DFT results

Compound & Space group & Case & expt. & Functional & Remark & Result \\
\hline
Bi$_{2}$O$_{2}$(SO$_{3}$) & P1, no. 1 & - & - & r2SCAN & - & frequency of the most intense Raman mode 190 cm^-1; area percentage of the strongest Raman peak 17; scattering efficiency of the most intense Raman band 340 ×10⁻⁹ per cm per sr; total Raman scattering efficiency 2000 ×10⁻⁹ per cm per sr; average high-frequency dielectric constant ε$_{∞}$ 5.10 \\
Li$_{2}$UV$_{2}$Se$_{6}$ & C2/m, no. 12 & - & - & r2SCAN & - & site-resolved magnetic moment (U) 1.77 μB; site-resolved magnetic moment (V) 2.03 μB \\
rutile MoO2 & P42/mnm & - & - & r2SCAN+U & - & zz component of the Mo electric-field-gradient tensor in its principal axis system 10.7 ×10²¹ V/m²; (V$_{xx}$ − V$_{yy}$)/V$_{zz}$ at the Mo site 0.96; magnitude of the Mo quadrupole coupling constant 5.69 MHz; highest nuclear quadrupole resonance frequency of molybdenum 1.51 MHz; zz component of the O electric-field-gradient tensor in its principal axis system 1.02 ×10²¹ V/m²; (V$_{xx}$ − V$_{yy}$)/V$_{zz}$ at the O site 0.49 \\
NaBC6H3F5 & P21 & (100) surface, ending in HF over F, from the bulk band edges & - & r2SCAN+rVV10 & - & surface ionisation energy 6.14 eV \\
delafossite copper aluminum oxide & R$\bar{3}$m, no. 166 & point defect Fe$_{Cu}$, 25% Fe-doped & - & HSE06 & doubtful: the run may have ended in a false, metastable or unconverged electronic or spin state & computed max. energy gap near E$_{F}$ 0.725 eV; computed occupied-unoccupied gap 0.725 eV; maximum atom-resolved spin moment 2.458 μB \\
titanium(10$\bar{1}$7) & R$\bar{3}$m, no. 166 & - & Ti (P63/mmc): mean surface energy 1.7 J/m² & r2SCAN+D4 & - & surface energy σ 2.04 J/m2 \\
potassium hexachlororuthenate(IV) & C2/m, no. 12 & (001) facet, KCl$_{2}$-terminated, with Cl beneath, from the bulk band edges & - & HSE06 & - & surface electron affinity χ 5.10 eV \\
P42/mnm IrO2(100) on R-3c LaCuO3(10-14) & - & - & - & r2SCAN+rVV10 & - & ideal work of separation (W$_{sep}$) 3.23 J/m2; minimum interfacial distance 1.89 Å; work function difference (IrO$_{2}$ minus LaCuO$_{3}$) 0.21 eV \\
CoNiCu2 & C2/m & - & - & EAM (force field) & - & Voigt–Reuss–Hill shear modulus 63.22 GPa; isotropic Young's modulus in the Voigt–Reuss–Hill (VRH) scheme 164.1 GPa; maximum zone-centre phonon frequency ω$_{max}$ of the modelled cell 299.1 cm^-1; ΔE$_{mix}$ vs. Pmma NiCu and Pmma CoCu 0.586 meV atom⁻¹; Poisson's ratio (Hill) 0.298; polycrystalline longitudinal elastic wave velocity v$_{l}$ 4.985 km s⁻¹ \\
NbIBr$_{2}$Cl & Immm, no. 71 & - & - & r2SCAN+rVV10 & - & computed band gap E$_{g}$ 0.96 eV \\
Sr$_{2}$Pd$_{4}$CuSb$_{3}$ & P$\bar{4}$m2, no. 115 & point defect V$_{Cu}^{×}$, Cu-rich regime & - & r2SCAN & - & formation energy before geometry optimization 0.17 eV; net magnetic moment change Δμ 0.0 μB \\
TaV$_{2}$MoO$_{6}$ & R3, no. 146 & - & - & r2SCAN+U and HSE06 & - & elastic stiffness constant C$_{11}$ 261 GPa; elastic stiffness constant C$_{12}$ 118 GPa; elastic stiffness constant C$_{13}$ 158 GPa; elastic stiffness constant C$_{33}$ 282 GPa; elastic stiffness constant C$_{44}$ 118 GPa; elastic stiffness constant C$_{14}$ -21.3 GPa \\
Ba2Ni7F18 & P-1 & - & - & r2SCAN+U & - & energy above the convex hull 0.0 meV atom⁻¹; density ρ 5.13 g/cm^3 \\
La$_{4}$PdAuSn$_{8}$ & Cm, no. 8 & - & - & r2SCAN & - & volume per atom 27.7 Å^3/atom \\
BaZnSi & C2/m, no. 12 & - & BaZnSi (P63/mmc): volume 26.90 Å³/atom (diffraction) & r2SCAN & - & volume per atom 24.4 Å^3/atom \\
Pb (110)/SrCu$_{2}$O$_{2}$ (100) & - & - & - & r2SCAN+rVV10 & - & minimum interfacial distance 2.40 Å; interfacial dipole 0.647 eV \\
LaCoAl4 & Pmma & - & - & r2SCAN + spin-orbit coupling & The undoped crystal's own electrons and holes change the coefficient by 10 μV/K or more up to 10²⁰ per cm³ at 300 K, up to 10²¹ at 600 K and up to 10²¹ at 900 K, and the second set's often at heavier doping and lower temperature too. Those values, of which some even have their sign reversed, hang on the overlap, and on giving electrons and holes the same relaxation time. HSE06 gives these bands no gap & S (undoped, τ ∝ 1/DOS, 300 K) 31 μV/K; S (undoped, τ ∝ 1/DOS, 600 K) 62 μV/K; S (undoped, τ ∝ 1/DOS, 900 K) 69 μV/K \\
Nd2HoIn3Te6 & C2/m & - & - & HSE06 & 4f levels left out & computed band gap E$_{g}$ 0.14 eV \\
potassium hexabromoselenate & P4/mnc, no. 128 & - & - & r2SCAN+rVV10 shifted to the HSE06 gap & - & computed absorption onset relative to the band gap 0.36 eV; threshold energy for direct absorption of 10 per micrometer 2.97 eV; direct-transition absorption coefficient α(589 nm) 0.00 per μm; ideal solar cell efficiency for a 0.5 μm thick absorber with direct absorption only 5.6 % \\
Mg$_{3}$RuIr$_{2}$Sn$_{3}$ & P$\bar{6}$2m, no. 189 & - & - & r2SCAN & - & bare Drude plasma energy 4.35 eV; unscreened plasma energy (minimum over polarisation directions) 3.49 eV; energy of the lowest plasmon mode 16.98 eV; localised surface plasmon Q factor (−ε$_{1}$/ε$_{2}$) for 633 nm light 0.14; absorptance averaged over the solar spectrum in the opaque limit 43 %; luminous transmittance of a 10 nm thick film 33 % \\
ordered In$_{0.2}$Ga$_{0.8}$Sb & R3m, no. 160 & biaxially strained by +1.2% in the (0001) plane & - & r2SCAN & without LO-TO splitting & highest phonon wavenumber at q = 0 (without LO–TO splitting) 218 cm^-1 \\
LaTe (100)/SrAgP (10$\bar{1}$2) & - & - & - & r2SCAN+rVV10 with HSE06 band edges & this method failed a lab check: a barrier's change between two metals on one substrate & n-SBH 0.61 eV; p-SBH 0.34 eV \\
KAlH$_{2}$ & Cmcm, no. 63 & - & - & r2SCAN & doubtful & directional harmonic mean hole mass ⟨1/m$_{h}$*⟩⁻¹ 0.339 m0 \\
MnNi$_{3}$Zn$_{2}$ & P4/mmm, no. 123 & - & - & r2SCAN & - & worst-axis resistivity scaling figure of merit ρ$_{0}$ × λ 13.0 ×10⁻¹⁶ Ω m²; transport spin polarization P$_{t}$ 79 % \\